Calculated properties

crystal & symmetry & system & theory & remark & result & measured \\
\hline
FePt2 & I4/mmm & - & r²SCAN & - & convex hull distance ΔE$_{hull}$ 4 meV/atom; E$_{coh}$ 5.65 eV/atom; DOS at the Fermi level 0.57 per eV per atom; unrenormalized Sommerfeld coefficient γ$_{0}$ 4.02 mJ/(mol K²); volumetric mass density 17.18 g/cm^3; ΔE$_{f}$ with SOC -0.286 eV/atom & - \\
As1 Nb1 P2 Ta2 & Amm2, no. 38 & - & PBEsol+DMFT & - & electronic specific-heat coefficient γ 2.580 mJ/(mol K²) & - \\
Ag1 Rh1 S3 Sn1 & Cmcm, no. 63 & - & r²SCAN & - & convex hull distance ΔE$_{hull}$ 108 meV/atom; E$_{coh}$ 3.83 eV/atom; DOS at the Fermi level 0.15 per eV per atom; unrenormalized Sommerfeld coefficient γ$_{0}$ 2.16 mJ/(mol K²); volumetric mass density 5.63 g/cm^3; ΔE$_{f}$ with SOC -0.418 eV/atom & - \\
O6 Ti1 V2 & Cm, no. 8 & - & r²SCAN+U & - & vibrational entropy S$_{vib}$ at T = 50 K 4.5 J/(mol K); vibrational entropy S$_{vib}$ at T = 100 K 25.2 J/(mol K); vibrational entropy S$_{vib}$ at T = 200 K 85.5 J/(mol K); vibrational entropy S$_{vib}$ at T = 298 K 142.2 J/(mol K); vibrational entropy S$_{vib}$ at T = 600 K 272.7 J/(mol K); vibrational entropy S$_{vib}$ at T = 1000 K 380.7 J/(mol K) & - \\
Mg1 Ni2 Pr2 & P4/mbm, no. 127 & - & r²SCAN & - & vibrational entropy S$_{vib}$ at T = 50 K 31.5 J/(mol K); vibrational entropy S$_{vib}$ at T = 100 K 86.0 J/(mol K); vibrational entropy S$_{vib}$ at T = 200 K 161.5 J/(mol K); vibrational entropy S$_{vib}$ at T = 298 K 209.0 J/(mol K); vibrational entropy S$_{vib}$ at T = 600 K 294.5 J/(mol K); vibrational entropy S$_{vib}$ at T = 1000 K 358.0 J/(mol K) & - \\
Co2 Fe1 Ni1 & P4/mmm, no. 123 & - & r²SCAN & - & convex hull distance ΔE$_{hull}$ 66 meV/atom; E$_{coh}$ 4.75 eV/atom; DOS at the Fermi level 0.71 per eV per atom; unrenormalized Sommerfeld coefficient γ$_{0}$ 6.72 mJ/(mol K²); volumetric mass density 8.81 g/cm^3 & - \\
B6 Nb2 Y1 (10$\bar{1}$0) & P6/mmm, no. 191 & 4.7 Å thick & PBEsol+DMFT & - & electronic specific-heat coefficient γ 12.258 mJ/(mol K²) & - \\
Ag1 Ba1 Ga2 Mg1 & Imm2, no. 44 & - & r²SCAN & - & convex hull distance ΔE$_{hull}$ 66 meV/atom; E$_{coh}$ 2.82 eV/atom; DOS at the Fermi level 0.50 per eV per atom; unrenormalized Sommerfeld coefficient γ$_{0}$ 5.85 mJ/(mol K²); volumetric mass density 5.63 g/cm^3 & - \\
GdZrCu4Si4 & P4/mmm & - & PET-OMat, by thermodynamic integration & - & uMLIP-predicted melting point 1520 K; melting enthalpy ΔH$_{m}$ from a foundation-model potential 228 kJ/mol; relative volume change upon melting from a universal machine-learning interatomic potential 3.9 % & - \\
La1 Se2 Y1 & R$\bar{3}$m, no. 166 & - & r²SCAN+rVV10 & - & convex hull distance ΔE$_{hull}$ 0.0 meV/atom; E$_{coh}$ 5.66 eV/atom; DOS at the Fermi level 0.52 per eV per atom; unrenormalized Sommerfeld coefficient γ$_{0}$ 4.88 mJ/(mol K²); volumetric mass density 6.22 g/cm^3 & - \\
ScTi2N & Cmmm & - & PBEsol+DMFT & - & electronic specific-heat coefficient γ 10.668 mJ/(mol K²) & - \\
Co7 Cu1 Ni2 & P3m1, no. 156 & - & PBEsol+DMFT & - & electronic specific-heat coefficient γ 141.8 mJ/(mol K²) & - \\
Ba1 Bi2 Ni1 & Cmcm, no. 63 & - & r²SCAN+rVV10 & - & convex hull distance ΔE$_{hull}$ 50 meV/atom; E$_{coh}$ 3.62 eV/atom; DOS at the Fermi level 0.38 per eV per atom; unrenormalized Sommerfeld coefficient γ$_{0}$ 3.56 mJ/(mol K²); volumetric mass density 8.98 g/cm^3; ΔE$_{f}$ with SOC -0.547 eV/atom & - \\
Ge1 Mo1 O5 Sr1 & C2/c, no. 15 & - & r²SCAN+U & - & constant-volume heat capacity (Cv, 50 K) 24.0 J/(mol K); constant-volume heat capacity (Cv, 100 K) 65.6 J/(mol K); constant-volume heat capacity (Cv, 200 K) 123.2 J/(mol K); constant-volume heat capacity (Cv, 298 K) 152.8 J/(mol K); constant-volume heat capacity (Cv, 600 K) 184.8 J/(mol K); constant-volume heat capacity (Cv, 1000 K) 193.6 J/(mol K) & - \\
Nb3 Te2 & I4/mmm, no. 139 & - & r²SCAN+rVV10, quasi-harmonic to first order, at constant pressure, with the electrons' part, if any & - & r2SCAN isobaric heat capacity at 300 K 121.5 J/(mol K) & - \\
Co1 Ru1 Ta1 Zn1 & F$\bar{4}$3m, no. 216 & - & r²SCAN & - & convex hull distance ΔE$_{hull}$ 25 meV/atom; E$_{coh}$ 5.40 eV/atom; DOS at the Fermi level 0.13 per eV per atom; unrenormalized Sommerfeld coefficient γ$_{0}$ 1.20 mJ/(mol K²); volumetric mass density 12.43 g/cm^3; ΔE$_{f}$ with SOC -0.295 eV/atom & - \\
Ge1 Mn1 V1 & Pnma, no. 62 & - & r²SCAN & - & convex hull distance ΔE$_{hull}$ 30 meV/atom; E$_{coh}$ 4.20 eV/atom; DOS at the Fermi level 0.32 per eV per atom; unrenormalized Sommerfeld coefficient γ$_{0}$ 2.25 mJ/(mol K²); volumetric mass density 6.93 g/cm^3 & - \\
O6 Sr2 W1 Zn1 & P2$_{1}$/c, no. 14 & - & r²SCAN & - & constant-volume heat capacity (Cv, 50 K) 43 J/(mol K); constant-volume heat capacity (Cv, 100 K) 102 J/(mol K); constant-volume heat capacity (Cv, 200 K) 169 J/(mol K); constant-volume heat capacity (Cv, 298 K) 201 J/(mol K); constant-volume heat capacity (Cv, 600 K) 234 J/(mol K); constant-volume heat capacity (Cv, 1000 K) 244 J/(mol K) & - \\
Hf3 Ta1 Zn2 & P4/mmm, no. 123 & - & r²SCAN & - & convex hull distance ΔE$_{hull}$ 59 meV/atom; E$_{coh}$ 5.12 eV/atom; DOS at the Fermi level 0.72 per eV per atom; unrenormalized Sommerfeld coefficient γ$_{0}$ 10.14 mJ/(mol K²); volumetric mass density 12.57 g/cm^3; ΔE$_{f}$ with SOC -0.127 eV/atom & - \\
beta-brass (CuZn) & - & - & first-order quasi-harmonic phonons in HSE06 (with r²SCAN's k-mesh correction) & - & mean linear thermal expansivity α$_{V}$/3 at 300 K from HSE06 21.1 ppm/°C; HSE06 Grüneisen parameter γ at 300 K 2.21; HSE06 thermal pressure coefficient at 300 K 6.76 MPa/K; B$_{Reuss}$ at 300 K from HSE06 100.5 GPa; heat capacity at constant pressure at 300 K by HSE06 50.2 J/(mol K); V(300 K) from first-order QHA with HSE06 13.27 Å^3/atom & bulk modulus = 116.2 GPa (from measured elastic constants), heat capacity = 49.2 J/(mol K) (298 K), volume = 12.77 Å³/atom (diffraction) \\
Co1 Mn1 & Cmmm, no. 65 & - & PBEsol+DMFT & not the ground state & electronic specific-heat coefficient γ 20.30 mJ/(mol K²) & - \\
In1 Lu2 Ni2 & - & (100)-cut slab, thickness of about 7 Å, with substitution of the outermost Lu by Sc & PBEsol+DMFT & - & electronic specific-heat coefficient γ 5.950 mJ/(mol K²) & - \\
Au2 La5 Pd2 & Cmce, no. 64 & - & r²SCAN & - & convex hull distance ΔE$_{hull}$ 55 meV/atom; E$_{coh}$ 4.59 eV/atom; DOS at the Fermi level 1.00 per eV per atom; unrenormalized Sommerfeld coefficient γ$_{0}$ 21.24 mJ/(mol K²); volumetric mass density 8.58 g/cm^3; ΔE$_{f}$ with SOC -0.744 eV/atom & - \\
Y10RhAl3 & P63/mmc & - & r²SCAN & - & vibrational entropy S$_{vib}$ at T = 50 K 73 J/(mol K); vibrational entropy S$_{vib}$ at T = 100 K 213 J/(mol K); vibrational entropy S$_{vib}$ at T = 200 K 417 J/(mol K); vibrational entropy S$_{vib}$ at T = 298 K 549 J/(mol K); vibrational entropy S$_{vib}$ at T = 600 K 788 J/(mol K); vibrational entropy S$_{vib}$ at T = 1000 K 966 J/(mol K) & - \\
A15 V$_{3}$Al & - & under biaxial strain of +0.5% in the (001) plane & PBEsol+DMFT & - & electronic specific-heat coefficient γ 26.656 mJ/(mol K²) & - \\
amorphous W68Ti17Al15 & - & - & r²SCAN & a learned potential made the glass; some cells are partly ordered & DOS at the Fermi level 0.68 per eV per atom; band-structure Sommerfeld coefficient γ$_{band}$ 1.9 ×10⁻⁴ k_B/K per atom & - \\
Sr3MgO & Pm-3m & - & PET-OMAD-S (machine-learned potential) & - & min. optical phonon freq. at Γ (imag. as negative) 91.09 1/cm; mean linear thermal expansivity at 300 K 23.69 ppm/°C; thermodynamic Grüneisen parameter γ$_{th}$ at 300 K 1.895; Cp (300 K) 125.10 J/(mol K); third-law entropy at 298.15 K 200.25 J/(mol K) & - \\
Ge1 Ni1 Pt1 & P4/nmm, no. 129 & - & r²SCAN & - & convex hull distance ΔE$_{hull}$ 0.0 meV/atom; E$_{coh}$ 5.11 eV/atom; DOS at the Fermi level 0.13 per eV per atom; unrenormalized Sommerfeld coefficient γ$_{0}$ 0.93 mJ/(mol K²); volumetric mass density 13.31 g/cm^3; ΔE$_{f}$ with SOC -0.345 eV/atom & - \\
Co4 Ga1 Ti1 & F$\bar{4}$3m, no. 216 & - & PBEsol+DMFT & - & electronic specific-heat coefficient γ 31.614 mJ/(mol K²) & - \\
Ba1 In4 Sn2 & P4$_{2}$/mnm, no. 136 & - & r²SCAN & - & convex hull distance ΔE$_{hull}$ 85 meV/atom; E$_{coh}$ 2.87 eV/atom; DOS at the Fermi level 0.36 per eV per atom; unrenormalized Sommerfeld coefficient γ$_{0}$ 5.88 mJ/(mol K²); volumetric mass density 6.53 g/cm^3; ΔE$_{f}$ with SOC -0.282 eV/atom & - \\
Ag4 S1 Te1 & C2/c, no. 15 & - & r²SCAN & - & convex hull distance ΔE$_{hull}$ 57 meV/atom; E$_{coh}$ 2.84 eV/atom; DOS at the Fermi level 0.009 per eV per atom; unrenormalized Sommerfeld coefficient γ$_{0}$ 0.12 mJ/(mol K²); volumetric mass density 7.23 g/cm^3; ΔE$_{f}$ with SOC -0.052 eV/atom & Ag4 S1 Te1 (cervelleite, P21/c): density = 8.53 g/cm³ (X-ray density) \\
Ca1 Sb3 Zn3 & P6$_{3}$/m, no. 176 & - & r²SCAN+rVV10 & - & convex hull distance ΔE$_{hull}$ 142 meV/atom; E$_{coh}$ 2.50 eV/atom; DOS at the Fermi level 0.41 per eV per atom; unrenormalized Sommerfeld coefficient γ$_{0}$ 6.79 mJ/(mol K²); volumetric mass density 4.93 g/cm^3; ΔE$_{f}$ with SOC -0.273 eV/atom & - \\